Simulation summary

r²SCAN predicts that a random solid solution of GaP1−xAsx (x = 0.109) in F-43m has a mixing enthalpy of 2.4 meV per atom, a mixing enthalpy interaction parameter of 0.050 eV per shared site, a volumetric mass density of 4.27 g/cm3 and a (V − V_Vegard)/V_Vegard of 0.0 %. r²SCAN predicts that Ga3IrNi2Ti3 in P-62m has an interband contribution to ε2 at 0.5 eV of 26, an interband contribution to ε2 at 0.75 eV of 21, an interband contribution to ε2 at 1 eV of 30, an interband contribution to ε2 at 1.25 eV of 23, an interband contribution to ε2 at 1.5 eV of 23 and an interband contribution to ε2 at 2 eV of 30. MACE-MPA-0 (machine-learned potential) predicts that ordered SrSbO2Br0.5Cl0.5 in Pm (periodic 1/1 multilayer) has an atomic volume of 22.3 Å^3/atom. r2SCAN with HSE06 band edges predicts that the H interstitial in erbium phosphate in I41/amd (growth conditions giving the lowest defect formation energy) (remark: further charges may be stable) has a formation energy for EF in the middle of the band gap of 2.32 eV. r²SCAN predicts that InV5 in Cmmm has a volumetric mass density of 7.062 g/cm3, an average nearest-neighbor distance ⟨dNN⟩ of 2.508 Å, a unit-cell edge length a of 4.460 Å, a cell length b of 12.49 Å, a length of lattice vector c of 3.119 Å and an average of the 14 shortest interatomic distances from the In site of 2.888 Å. r²SCAN predicts that Cu3TaTeSe2S in Cm has a peak center of the strongest Raman line of 222 1/cm, a strongest Raman peak area as % of total spectral area of 27, an absolute Raman efficiency of the dominant peak of 1600 ×10⁻⁹ per cm per sr, a total Raman scattering efficiency S of 5900 ×10⁻⁹ per cm per sr and a ⟨ε∞⟩ of 6.88. GGA-PBEsol predicts that Al3GaGeO8 in Cm (remark: doubtful) has a directionally averaged hole effective mass (harmonic mean) of 4.070 mₑ. r2SCAN+rVV10 predicts that glassy (Ge0.56Ti0.44)O2 (remark: a learned potential made the glass) has a Cahill–Pohl κ_min at 300 K of 0.90 W/(m K), a κ_min (Cahill-Pohl, high-T limit) of 0.99 W/(m K), a longitudinal wave velocity of 4.82 km s⁻¹ and a shear wave speed of 2.66 km s⁻¹. HSE predicts that CaScF5 in Immm has a theoretical bandgap of 9.06 eV. HSE gives glassy germanium-silicon-selenium (18 at.% Ge, 6 at.% Si and 76 at.% Se) (remark: a learned potential made the glass) a theoretical electronic band gap ignoring tail states of 2.45 eV. r2SCAN+rVV10 predicts that Ag2F8V in C2/m has a second-order elastic constant C46 of 1.7 GPa. r2SCAN+rVV10 predicts that PtZnGa in Pnma has a volumetric mass density of 12.18 g/cm3, an energy above the convex hull of competing phases of 17 meV per atom, a cohesive energy Ec of 4.16 eV per atom and a DOS at the Fermi level of 0.23 per eV per atom. r²SCAN predicts that Cu 2p core-level photoemission in infinite-layer CaCuO2 (reference: copper, in space group 225) (remark: Divalent Cu's line probably comes out about 1.5 eV too low, so even the shift's sign may be wrong) has an initial-state term of the binding energy shift ΔEB of 0.22 eV. r2SCAN + spin-orbit coupling gives Ag3Al2InSe6 in I-4 (remark: The undoped crystal's own electrons and holes change the coefficient by 10 μV/K or more up to 10¹⁸ per cm³ at 900 K, and the second set's often at heavier doping and lower temperature too. Those values hang on the gap, and on giving electrons and holes the same relaxation time. r2SCAN usually makes a gap too narrow. HSE06 gives these bands a gap of 1.75 eV) an intrinsic carrier concentration ni at T = 900 K of 2.3e+16 cm⁻³. PET-MAD-S 1.6 (machine-learned potential) predicts that AgHfMgNb in P4mm has an elastic stiffness coefficient c44 of 52.10 GPa, an isotropic Poisson ratio (VRH) of 0.396, a longitudinal acoustic velocity (polycrystalline average) of 3.713 km s⁻¹, a speed of sound (shear waves, polycrystal) of 1.540 km s⁻¹ and a Debye characteristic temperature from elastic data of 193.4 K. r2SCAN with HSE06 band edges predicts that As-site Si in AgAsO4Zn in I-4 (remark: further charges may be stable) has a no-phonon line energy for electron trapping by the defect in charge state 0 of 1.37 eV, a Franck–Condon relaxation energy on electron trapping by the 0 charge state of 0.79 eV, an average phonon energy for electron capture in charge state 0 of 56 meV, a classical barrier for nonradiative electron capture in the 0 charge state of 0.10 eV, an Eem (radiative e⁻ capture, initial charge 0) of 0.58 eV and a spectral width of the emission at T = 300 K (e⁻ capture, initial q = 0) of 0.56 eV.